r2SCAN+rVV10 gives La$_2$Te$_5$ (Cmcm) an unscreened Drude plasma energy of 5.38 eV, a smallest principal Drude plasma energy ħω_p of 0.08 eV, a lowest plasmon energy of 15.52 eV, an absorptance averaged over the solar spectrum in the opaque limit of 47 % and an energy width ΔE of the hyperbolic window of 1.67 eV.
r2SCAN+rVV10 predicts that tetragonal SrO$_2$(001) deposited on tetragonal InGaP$_2$(001) [zincblende (100)] has an interface separation energy of 0.460 J/m², a closest atomic contact across the interface of 2.18 Å and a potential step due to the interface dipole of -1.23 eV.
PBEsol+DMFT gives ZrNbTa$_2$Si$_2$ (P4mm) a largest persistent d-electron local moment in the paramagnet of 0.041 μ_B, a maximum short-time (τ = 0) d-shell moment of 1.732 μ_B and a QP mass enhancement of 1.040.
r²SCAN gives K$_2$ZnGeO$_4$ (Pca2$_1$) an electron effective mass of 0.41 m_0.
r2SCAN+rVV10 shifted to the HSE06 gap predicts that RbCuZrSe$_3$ (P2$_1$/m) has a static refractive index n(0) of 2.69, a high-frequency dielectric constant ε$_∞$ of 7.21, a RI at 589 nm of 3.17, a long-wavelength refractive-index anisotropy of 0.409, a refractive-index anisotropy at 589 nm of 0.717 and an E$_{onset}$ (direct absorption, α = 1/μm) of 1.64 eV.
DFT-LDA predicts that Hf2Sn3S4Se6 (P3m1) has a calculated band gap of 0.29 eV.
r2SCAN shifted to the HSE06 gap gives AgRhF$_7$ (Pnma) a calculated blueshift of the absorption onset from the bandgap of 0.01 eV, an E$_{onset}$ (direct absorption, α = 10/μm) of 2.07 eV, a direct absorption coefficient at 589 nm of 16 per μm and an ideal solar cell efficiency for a 0.5 μm thick absorber with direct absorption only of 23.5 %.
r2SCAN+rVV10 predicts that Hg$_2$MgSTe$_2$ (I$\bar{4}$m2) ((110) plane strained biaxially by -1%) has a calculated minimum direct band gap of 0.528 eV.
r²SCAN gives AlB2-type TiB2 (P6/mmm) a bulk elastic modulus of 261 GPa. In experiments on it, the bulk modulus is 244 GPa.
r²SCAN gives AgSn$_2$ (I4/mmm) a DOS at E$_F$ with SOC of 0.38 per eV per atom.
r2SCAN+D3(BJ) predicts that MgCd$_5$HfO$_8$ (Immm) (remark: doubtful: it includes the strain energy of another functional's geometry) has an enthalpy of mixing ΔH$_{mix}$ from the Fm$\bar{3}$m end members Mg$_6$HfO$_8$ and Cd$_6$HfO$_8$ of 27.10 meV/atom.
r²SCAN gives the (0 1 0) La$_8$Cu$_3$O$_{16}$ surface (P1) (outermost layer O, subsurface LaO, from the bulk band edges) a VBM depth below vacuum of 3.65 eV.
r2SCAN+D3(BJ) predicts that the (10$\bar{1}$0) Mo$_2$Zn surface (P$\bar{3}$m1) (11.5 Å slab) has a work function of 3.86 eV.
r²SCAN predicts that BaAc$_2$BeS$_5$ (I4/mcm) has an electron effective mass of 0.64 m_0.
r²SCAN predicts that Hf$_2$ZrRu$_3$ (P4/mmm) has a DOS at E$_F$ with SOC of 0.20 per eV per atom and a binding energy per atom relative to free atoms (SOC included) of 6.81 eV/atom.
r2SCAN + spin-orbit coupling predicts that electrons in CsAg$_3$Se$_2$ (C2/m) (remark: The undoped crystal's own electrons and holes change the coefficient by 10 μV/K or more up to 10¹⁸ per cm³ at 600 K and up to 10¹⁹ at 900 K, and the second set's often at heavier doping and lower temperature too. Those values hang on the gap, and on giving electrons and holes the same relaxation time. r2SCAN usually makes a gap too narrow. HSE06 gives these bands a gap of 0.94 eV) has a maximum S²σ/τ at room temperature of 1.7 ×10¹⁰ W/(m K² s).
r²SCAN gives LaRh$_2$Al$_2$ (I4/mmm) an Al 3p electron count per atom (filled states) of 1.9 and a DOS-weighted average of E − E$_F$ over occupied Al 3p states of -3.54 eV.
GGA-PBEsol gives RhCu (Amm2) a bulk elastic modulus of 222 GPa.
r2SCAN + spin-orbit coupling gives defect-spinel dialuminum trisulfide an electronic band gap at the r2SCAN+SOC level of 2.07 eV. In the lab, Al2S3 (wurtzite) shows a band gap of 4.1 eV (298 K).
r²SCAN predicts that Mg$_2$BiSe (R$\bar{3}$m) has an energy width ΔE of the hyperbolic window of 1.00 eV and an avg. Im ε$_{inter}$ for λ from 800 to 2500 nm of 1.4.
r2SCAN+SOC gives Ni3InC (R-3m) a D(E) averaged from about 0.4 eV below to about 0.4 eV above E$_F$ of 0.475 states/eV per atom.
PBE0 predicts that C on Al's site next to Cl on O's site in α-Al2O3 (R-3c) (remark: C_Al–Cl_O(-4) can rearrange into a lower defect; C_Al–Cl_O(-4) has rearranged away from the named sites; C_Al–Cl_O(-4) may not be converged; C_Al–Cl_O can rearrange into a lower defect; the host may rearrange around C_Al(-3); the host may rearrange around Cl_O(-1)) has a binding energy ((C$_\text{Al}$-Cl$_\text{O}$)$^{-4}$ formed from C$_\text{Al}^{-3}$ + Cl$_\text{O}^{-1}$, isolated defects minus complex) of 5.78 eV.
r²SCAN predicts that Bi$_2$Hg$_3$S$_2$Cl$_8$ (C2/m) has a non-SOC r2SCAN band gap of 3.40 eV. In the lab, Bi2Hg3S2Cl8 (C2/m) shows a band gap of 3.26 eV (optical measurement).
r²SCAN gives pyrite-type copper diselenide an electron-phonon coupling strength of 0.61, a relative contribution of the three lowest phonon branches to λ of 25 %, a superconducting T$_c$ of 2.0 K, a superconducting critical temperature T$_c$ (anisotropic calculation) of 2.1 K, a McMillan T$_c$ of 2.3 K and a T$_c$^AD of 2.3 K. Experimentally, it has a superconducting temperature of 2.4 K (pyrite, synthesized under high pressure).